r2SCAN+rVV10 predicts that cubic CoSi2(110) on an orthorhombic ZrPtGe(100) substrate has a separation work of 3.85 J/m^2, a minimum interfacial distance of 2.42 Å and a contact potential difference Φ(CoSi2) − Φ(ZrPtGe) of 1.37 eV.
DFT-r2SCAN gives LaPdSi3 (space group P2/m) a volume per atom of 19.4 Å^3/atom.
r2SCAN+rVV10 gives hexagonal InN(0001)A on a rhombohedral GeSb2Te4(0001) substrate a separation work of 1.06 J/m^2 and a minimum interfacial distance of 2.03 Å.
DFT-r2SCAN gives Cs6U5O12(AsO4)4 (space group P-1) an elastic modulus c24 of 6.6 GPa, an elastic modulus c25 of 8.3 GPa, an elastic modulus c26 of 6.9 GPa, an elastic modulus c34 of -2.3 GPa, an elastic modulus c35 of 16.7 GPa and an elastic modulus c36 of 5.3 GPa.
PET-MAD-S 1.6 (machine-learned potential) predicts that Y5LaN6 (space group C2/m) has a bulk modulus B_0 of 143 GPa.
DFT-HSE06 predicts that Na2CrSnBr6 (space group P1) has a theoretical minimum direct band gap of 2.29 eV and a bandgap calculated with spin–orbit coupling (SOC) of 2.28 eV.
r2SCAN, against HSE06's band edges predicts that Ti on Ge's site in Mg2GeS4 (space group Pnma) has a donor level below the CBM of 3.20 eV, an acceptor CTL w.r.t. VBM of 3.13 eV and a depth of the defect's deepest level from the nearer band edge of 0.36 eV.
DFT-r2SCAN predicts that PrGaO3 (space group Pnma) has a Fröhlich polaron constant α of conduction electrons of 1.68, an e⁻ polaron binding energy of 119 meV, a polaron-renormalized electron effective mass of 0.64 mₑ, a Fröhlich polaron coupling constant for holes of 4.40, a polaronic binding energy of a hole of 326 meV and an average energy of the polar longitudinal-optic modes of 69 meV.
DFT-r2SCAN predicts that KInF3 (space group C2/m) has a mean atoms-in-molecules (AIM) charge on K of 0.90 e, a mean atoms-in-molecules (AIM) charge on In of 1.52 e and a mean atoms-in-molecules (AIM) charge on F of -0.81 e.
PBE0 gives fergusonite YTaO4 (space group C2/c) (remark: without LO-TO splitting) a highest Γ-point phonon frequency of 832 cm-1. In the lab, it shows a highest zone-centre phonon of 825 cm⁻¹ (powder, Raman at room temperature).
r2SCAN+rVV10 predicts that Ta(110) on top of C(110) (diamond structure) has an equilibrium interface separation d_eq of 1.85 Å.
DFT-r2SCAN gives ScNbRuRh (space group F-43m) an electron occupation of the 3d subshell per scandium atom of 1.8, a band center ε_3d − E_F of occupied Sc states of -3.06 eV, an electron occupation of the 4d subshell per niobium atom of 4.1, a band center ε_4d − E_F of occupied Nb states of -3.24 eV, an electron occupation of the 4d subshell per ruthenium atom of 7.4 and a band center ε_4d − E_F of occupied Ru states of -3.02 eV.
r2SCAN+rVV10 with HSE06 band edges gives the cubic TiN(100)/orthorhombic SrZrO3(010) interface (remark: this method failed a lab check: a barrier's change between two metals on one substrate) a Schottky barrier height for electrons of 1.04 eV and a Schottky barrier height for holes of 4.26 eV.
r2SCAN+rVV10 predicts that RbMnP2Se7 (space group P1) has a manganese 3d density of states at the Fermi energy per eV per manganese atom of 0.30, a phosphorus 3p density of states at the Fermi energy per eV per phosphorus atom of 0.012 and a selenium 4p density of states at the Fermi energy per eV per selenium atom of 0.13.
DFT-r2SCAN gives AgZn2AlSe4 (space group I-42m) a vibrational Helmholtz energy A_vib at 50 K of 29 meV/atom, a vibrational Helmholtz energy A_vib at 100 K of 24 meV/atom, a vibrational Helmholtz energy A_vib at 200 K of 2 meV/atom, a vibrational Helmholtz energy A_vib at 298 K of -31 meV/atom, a vibrational Helmholtz energy A_vib at 600 K of -176 meV/atom and a vibrational Helmholtz energy A_vib at 1000 K of -426 meV/atom.
DFT-HSE06 gives ZrNbSi2As2 (space group P4mm) a theoretical E_gap of 0.00 eV.
DFT-r2SCAN predicts that MgTaCoRu (space group F-43m) has a heat of formation of -0.24 eV/atom.
DFT-r2SCAN predicts that CsRbZnSn (space group P21/m) has a rigidity modulus of 5.9 GPa, a Young's modulus of elasticity of 15.3 GPa, a Poisson ratio (ν) of 0.31, a ρ_calc of 4.02 g/cc, an inverse volume compressibility of 13.4 GPa and an A_U of 3.0.
DFT-r2SCAN predicts that Ti3TaIr12 (space group P4/mmm) has a D(E_F) of 0.55 per eV per atom.
DFT-r2SCAN predicts that NaLuCl4 (space group Pbcn) has a ρ_calc of 3.49 g/cc, an E_hull (compound itself excluded from the hull) of 1 meV/atom and a cohesive energy (E_coh) of 4.18 eV/atom.
AM05 predicts that Ag2B (space group P63/mmc) has a volume per atom of 13.8 Å^3/atom.
DFT-r2SCAN gives germanium replacing silicon at the interface between ZrSi2(010) and Si(001) (sheet concentration of 1.69×10¹⁴ atoms/cm²) (remark: the contact is strongly strained; an idealized interface; this method failed its lab check) an E(impurity at interface) − E(impurity in bulk Si) of -0.04 eV, a segregation energy from bulk ZrSi2 of 0.05 eV and a partitioning energy (bulk ZrSi2 minus bulk Si) of -0.10 eV.
DFT-r2SCAN gives Na2Cr2TiS6 (space group C2/m) an electron occupation of the 3d subshell per chromium atom of 4.7, a chromium 3d band centre (filled states only, valence band top at zero) of -2.08 eV, an electron occupation of the 3d subshell per titanium atom of 2.5, an electron occupation of the 3p subshell per sulfur atom of 4.8 and a sulfur 3p band centre (filled states only, valence band top at zero) of -2.73 eV.
DFT-HSE06 predicts that Pb4SnSe5 (space group R-3m) has a theoretical minimum direct band gap of 0.47 eV and a bandgap calculated with spin–orbit coupling (SOC) of 0.00 eV.